a-Si₀.₆₁Y₀.₃₉O₁.₈₀₅
functional: r2SCAN+rVV10
remark: a learned potential made the glass
vibrational entropy (300 K): 2.01 k_B per atom
zero-point vibrational energy (ZPVE): 88.5 meV atom⁻¹

PdPt2CoNi (P4mm)
functional: PBEsol+DMFT
electronic heat capacity coefficient: 56.80 mJ/(mol K²)

PdPt₄CdSb (P4/mmm, no. 123)
functional: PBEsol+DMFT
electronic heat capacity coefficient: 5.390 mJ/(mol K²)

CrBa₅N₅ (C2/m, no. 12)
functional: r2SCAN+rVV10
vibrational entropy S_vib at T = 50 K: 45 J/(mol K)
vibrational entropy S_vib at T = 100 K: 122 J/(mol K)
vibrational entropy S_vib at T = 200 K: 242 J/(mol K)
vibrational entropy S_vib at T = 298 K: 329 J/(mol K)
vibrational entropy S_vib at T = 600 K: 503 J/(mol K)
vibrational entropy S_vib at T = 1000 K: 638 J/(mol K)

Sr2Cu3GaSn4 (P-4m2)
functional: r2SCAN
formation energy relative to the convex hull: 34 meV atom⁻¹
atomisation energy per atom: 3.49 eV per atom
density of states at the Fermi energy: 0.37 per eV per atom
bare Sommerfeld coefficient: 8.8 mJ/(mol K²)
theoretical density: 6.65 g cm⁻³
formation energy per atom including spin-orbit coupling: -0.370 eV per atom

In₄HfMg₃ (I4/mmm, no. 139)
functional: r2SCAN
formation energy relative to the convex hull: 55 meV atom⁻¹
atomisation energy per atom: 2.76 eV per atom
density of states at the Fermi energy: 0.40 per eV per atom
bare Sommerfeld coefficient: 7.44 mJ/(mol K²)
theoretical density: 6.73 g cm⁻³
formation energy per atom including spin-orbit coupling: -0.131 eV per atom

MgTi2Cu3 (P4/mmm)
functional: PBEsol+DMFT
electronic heat capacity coefficient: 32.400 mJ/(mol K²)

Sc₄C₃ (I4̄3d, no. 220)
functional: r2SCAN
300 K volume: 13.50 Å^3/atom
mass density at 300 K: 3.79 g cm⁻³
static bulk modulus: 118 GPa
incompressibility at 0 K: 115 GPa
incompressibility at 300 K: 113 GPa
isobaric heat capacity at 300 K: 139.3 J/(mol K)
observed: bulk modulus = 157 GPa

AuAgPdBa (R3m, no. 160)
functional: r2SCAN
formation energy relative to the convex hull: 90 meV atom⁻¹
atomisation energy per atom: 3.58 eV per atom
density of states at the Fermi energy: 0.40 per eV per atom
bare Sommerfeld coefficient: 3.80 mJ/(mol K²)
theoretical density: 8.83 g cm⁻³
formation energy per atom including spin-orbit coupling: -0.470 eV per atom

MoW₃N₄ (Cm, no. 8)
functional: PBEsol+DMFT
electronic heat capacity coefficient: 10.808 mJ/(mol K²)

AgSr₄ (Pm3̄m, no. 221)
functional: r2SCAN
formation energy relative to the convex hull: 33 meV atom⁻¹
atomisation energy per atom: 2.10 eV per atom
density of states at the Fermi energy: 0.79 per eV per atom
bare Sommerfeld coefficient: 9.30 mJ/(mol K²)
theoretical density: 3.05 g cm⁻³

CoIr₂Zr₄ (R3̄m, no. 166)
functional: PBEsol+DMFT
electronic heat capacity coefficient: 27.496 mJ/(mol K²)